Calculated properties

r²SCAN+rVV10 run on NiAlTe (R3m) finished: volume per atom = 19.6 A^3/atom
PBEsol run on stannite-type Cu2CdSiTe4, (110) in-plane biaxial strain of +2% finished: volume per atom = 27.9 A^3/atom
PBEsol run on In2PSb (R3m) finished: volume per atom = 29.8 A^3/atom
SevenNet-l3i5 (machine-learned potential) run on coffinite (USiO4) finished: volume per atom = 12.9 A^3/atom; vs experiment: volume 12.77 Å³/atom (diffraction)
r²SCAN+rVV10 run on Zr8Pd5Pt3Sn2Ge2Si4 (Cm) finished: volume per atom = 19.4 A^3/atom
PBEsol run on Ti6CON (P42nm) finished: volume per atom = 12.2 A^3/atom
PBEsol run on CoNi3Al2 (Cm) finished: volume per atom = 11.3 A^3/atom
r²SCAN+rVV10 run on PtGeS3 (C2/m) finished: volume per atom = 21.6 A^3/atom
SevenNet-l3i5 (machine-learned potential) run on EuCuSF (P4/nmm) finished: volume per atom = 16.6 A^3/atom; vs experiment: volume 16.85 Å³/atom (diffraction)
r2SCAN run on Li6CdGe3Te2Se4S4 (C2) finished: volume per atom = 23.9 A^3/atom
r2SCAN run on SrY2Al9 (R-3m) finished: volume per atom = 20.2 A^3/atom
r2SCAN run on ZnZrNi2 (P4/mmm) finished: volume per atom = 14.0 A^3/atom
r²SCAN+D3(BJ) run on TaP (P-62m) finished: volume per atom = 17.6 A^3/atom
LDA run on Ba6Bi3O2 (I4/mmm) finished: volume per atom = 34.4 A^3/atom
r²SCAN+rVV10 run on Sn5GeCl12 (C2/m) finished: volume per atom = 28.7 A^3/atom
PBEsol run on MoCrC2 (Pmm2) finished: volume per atom = 9.2 A^3/atom
r2SCAN run on WNiIr2 (Pmmm) finished: volume per atom = 13.7 A^3/atom
PBEsol run on Sn3GeO8 (P-4m2) finished: volume per atom = 13.0 A^3/atom
r2SCAN run on orthorhombic NiSe2 finished: volume per atom = 18.7 A^3/atom; vs experiment: NiSe2 (Pa-3): volume 17.65 Å³/atom (diffraction)
PBEsol run on LaIrIn3 (I4mm) finished: volume per atom = 23.9 A^3/atom
rMS-RPBEl run on Y4Rh3Pd (P4/mmm) finished: volume per atom = 20.5 A^3/atom
r²SCAN+rVV10 run on C12H14Cu3N16O6 (P-1) finished: volume per atom = 10.4 A^3/atom
r2SCAN run on Cu3Au-type Ni3In finished: volume per atom = 12.6 A^3/atom
r2SCAN run on Mg5SSeTe3 (R3m) finished: volume per atom = 29.7 A^3/atom